## FrBS2 in R-3c
r2SCAN+rVV10 results
mean Bader charge (Fr): 0.84 e
mean Bader charge (B): 1.77 e
mean Bader charge (S): -1.30 e

## Li2Na3IO6 in C2/m
DFT (r2SCAN) results
electron density of states mass: 0.55 m_e
effective density of conduction states at 300 K: 1e+19 per cm³
distance to the next conduction band: 4.29 eV
hole mass: 7.4 m_e
hole density of states mass: 9.0 m_e
effective density of valence states at 300 K: 6.8e+20 per cm³

## GaTi4Ge7 in I-4m2
DFT (r2SCAN) results
electrons per atom (filled shells, Ge 4s): 1.4
band centre from the Fermi level (filled shells, Ge 4s): -8.96 eV
electrons per atom (filled shells, Ge 4p): 2.8
band centre from the Fermi level (filled shells, Ge 4p): -3.93 eV

## CO2 in P4_2/mnm, under 3 GPa
r2SCAN+D3(BJ) results
volume: 12 Å³ per atom
experimental value: CO2 (Pa-3) at ambient pressure: volume = 14.82 Å³/atom (150 K, diffraction)

## BiCmO2Cl2 in P4mm
DFT (r2SCAN) results
computed band gap: 3.0 eV

## C15 Co2Ti in Fd-3m, (110) in-plane biaxial strain of +3%, no out-of-plane cell relaxation
MEAM (force field) results
energy relative to the unstrained cell: 27.93 meV/atom
mean in-plane stress, positive in tension: 11.45 GPa

## Ta2CrO6 in C2/m
r2SCAN+U shifted to the HSE06 gap results
onset of direct absorption at 1 per μm: 3.01 eV
computed onset above band gap: 0.16 eV
direct absorption at 589 nm: 0.00 per μm
efficiency of an ideal solar cell 0.5 μm thick by direct absorption: 4.7 %

## Pb2BiNaO6 in P4mm
DFT-PBEsol results
formation energy: -1.0 eV per atom

## Ce2Ra2O5 in Pbam
r2SCAN+U results
net magnetic moment: 0.0 μB per atom

## BeAg2SiTe4 in I-42m
PET-OMAD-S (machine-learned potential) results
elastic constant C44: 22.09 GPa
Poisson's ratio (Hill average): 0.349
longitudinal speed of sound in a polycrystal: 3.573 km/s
transverse speed of sound in a polycrystal: 1.718 km/s
elastic Debye temperature: 190.5 K

## ScGeTe3 in P-31m
rVV10 results
remark: doubtful: the gap is so narrow that the bands may be inverted
hole mass (harmonic mean over directions): 0.246 m_e

## La2HfZrO7 in Cm
DFT (r2SCAN) results
highest zone-centre vibration of the computed cell: 787.1 cm⁻¹
energy of mixing from La2Zr2O7 and La2Hf2O7 in the C2/m structure: 0.001 meV/atom

## Al3Sr3Ge2SbO14 in P321, Mg at the Al position, in the growth limit that most favours this defect
r2SCAN with HSE06 band edges results
remark: further charges may be stable
formation energy with Fermi level in mid gap: 0.58 eV

## Sn2Ba3O7 in Cmmm, (001) in-plane biaxial strain of +2%, no out-of-plane cell relaxation
DFT (r2SCAN) results
lowest optical phonon at the zone centre (negative if imaginary): 33.67 cm⁻¹
mean electronic relative permittivity: 4.038
long-wavelength refractive index (mean over directions): 2.010

## Ru2SrGeAs in I4mm
DFT-PBEsol results
volume: 19 Å³ per atom

## spinel ZnFe2O4 in Fd-3m, (110) surface, ending in half a plane of O over half a plane of Fe, half a plane of O and ZnFeO2, from the bulk band edges
hybrid DFT (HSE06) results
surface ionization energy: 7.3 eV

## Mn3Ni20P6 in Fm-3m
DFT (r2SCAN) results
states at the Fermi level: 0.23 per eV per atom

## ordered ZnS0.8Te0.2 in P3m1
CAM-B3LYP results
computed smallest direct gap: 3.876 eV

## ilmenite-type SnZnO3 in R-3
MACE-MPA-0 (machine-learned potential) results
bulk modulus: 151 GPa

## tetragonal BiOCl(001)/tetragonal BiOI(001) interface
r2SCAN+rVV10 with HSE06 band edges results
valence offset (film less substrate): -1.02 eV
conduction offset (film less substrate): 0.327 eV

## In5CoZr in P4/mmm
DFT (r2SCAN) results
mean Bader charge (Zr): 1.20 e
mean Bader charge (Co): -0.47 e
mean Bader charge (In): -0.15 e

## barbosalite (Fe3P2O10H2)
r2SCAN+U results
highest phonon frequency: 3496 cm-1
highest longitudinal phonon frequency at gamma: 3496 cm-1
mean phonon frequency: 606 cm-1
Debye temperature of the mean phonon frequency: 1162 K
widest phonon gap: 2286 cm-1
zero point energy: 112.7 meV/atom

## Ir3Ge in Pm-3m
rVV10 results
remark: without LO-TO splitting
highest zone-center phonon frequency: 178 cm⁻¹

## TiSe in P-6m2, (11-20) surface
DFT (r2SCAN) results
work function: 3.8 eV